Computed values

## Ti₃ZnO (P4/mbm)
r2SCAN meta-GGA results
formation enthalpy: -1.26 eV atom⁻¹

## SiAs₂ (C2/m)
r²SCAN+rVV10 results
formation enthalpy: -0.02 eV atom⁻¹
lab value: SiAs2 (Pbam): formation enthalpy -11.1 kJ/mol (298 K, direct synthesis drop calorimetry)

## Zr₆IrZn₃ (P2₁/m)
r2SCAN meta-GGA results
formation enthalpy: -0.33 eV atom⁻¹

## Cu₂RuO₄ (Imm2)
r2SCAN meta-GGA results
formation enthalpy: -0.88 eV atom⁻¹

## Cs₄CrCl₆ (P4/mnc)
r²SCAN+U+rVV10 results
formation enthalpy: -2.01 eV atom⁻¹

## Cu2Si3 (P-3m1)
DFT (PBEsol) results
formation enthalpy: 0.19 eV atom⁻¹

## TaPt5 (C2/m)
r2SCAN meta-GGA results
formation enthalpy: -0.57 eV atom⁻¹

## Mo₃VS₈ (Pmm2)
vdW-DF2 results
formation enthalpy: -0.94 eV atom⁻¹

## Fr₂CsAuF₆ (Fm3̄m)
HSE06 hybrid DFT results
formation enthalpy: -1.92 eV atom⁻¹

## ScHfIr₂ (I4/mmm)
DFT (PBEsol) results
formation enthalpy: -0.95 eV atom⁻¹

## LaPtBi₂ (P4/nmm)
rev-vdW-DF2 results
formation enthalpy: -0.72 eV atom⁻¹

## SnTe2 (Pbca)
r²SCAN+rVV10 results
formation enthalpy: -0.10 eV atom⁻¹

## MgIrAl5 (P4/mmm)
r2SCAN meta-GGA results
formation enthalpy: -0.38 eV atom⁻¹

## La₂FeGaO₆ (P2₁/c)
r²SCAN+U results
formation enthalpy: -2.94 eV atom⁻¹

## Ca2HBr2F (P-4m2)
r2SCAN meta-GGA results
formation enthalpy: -2.42 eV atom⁻¹

## CsAuTe (Pmma)
r²SCAN+rVV10 results
formation enthalpy: -0.79 eV atom⁻¹